compound & space group & case & theory & remark & ΔEf [eV atom⁻¹] & measured \\
\hline
MnPt4Fe5 & P4/m & - & SevenNet-0 (machine-learned potential) & - & -0.17 & - \\
MnSbSe2 & P21/m & - & r²SCAN+rVV10 & - & -0.50 & - \\
V15P64S & C2 & - & DFT (r2SCAN) & - & -0.38 & - \\
Gd₂Ni₈PbGe & Immm & - & PET-OMat-S (machine-learned potential) & - & -0.33 & - \\
LaBe2B2O6F & Pmn21 & - & r²SCAN+rVV10 & - & -3.16 & - \\
Nb₂Mo₈CuPtAl₄ & Cm & - & DFT-PBEsol & - & -0.16 & - \\
BiNi₂InO₆ & R3 & - & r²SCAN+U & - & -1.35 & - \\
MgZnHg₄S₅Se & Cm & - & LAK & doubtful: it includes the strain energy of another functional's geometry & -0.47 & - \\
PdN2F2 & C2/m & - & r²SCAN+rVV10 & - & -0.75 & - \\
natrochalcite-type RbCu₂H₃Se₂O₁₀ & - & - & r²SCAN+U & - & -1.06 & - \\
Rb₈Pt₃O₈ & C2/m & - & r²SCAN+rVV10 & - & -1.14 & - \\
Ni₅Pd & P4/mmm & spins ferromagnetic & MS-B86bl & doubtful: it includes the strain energy of another functional's geometry & 0.03 & - \\
SrThV₂O₈ & I-4 & - & r²SCAN+U & - & -3.14 & - \\
BaCaSi & P-62m & - & DFT (r2SCAN) & - & -0.48 & - \\
Ni₂Pt₈Cu & C2/m & - & DFT (r2SCAN) & - & -0.10 & - \\
Sr₃O₂(SO₄) & Cmc2₁ & - & DFT (r2SCAN) & - & -2.54 & - \\
3R-niobium(IV) sulfide & - & - & rVV10 & - & -1.17 & NbS2 (phase not stated): formation enthalpy -356 kJ/mol (298.15 K) \\
BaLaIr & P3m1 & - & vdW-DF-C09 & doubtful: it relaxed to a cell whose proportions differ from the given one's by over 8% & -0.28 & - \\
La6GePb2 & Amm2 & - & DFT (r2SCAN) & - & -0.68 & - \\
Co2VGa & Fm-3m & - & optB88-vdW & - & -0.29 & formation enthalpy -113.6 kJ/mol, or -0.2943 eV/atom (powder, 298 K, high-temperature direct synthesis calorimetry) \\
CuAgHgSnS₄ & I-4 & - & DFT-PBEsol & - & -0.30 & - \\
La2Pd4InAl3 & P-4m2 & - & DFT (r2SCAN) & - & -0.85 & - \\
La2PbZrO6 & R3 & - & DFT-PBEsol & - & -3.01 & - \\
Zr₅Al₃C₂ & Cmcm & - & DFT (r2SCAN) & - & -0.70 & - \\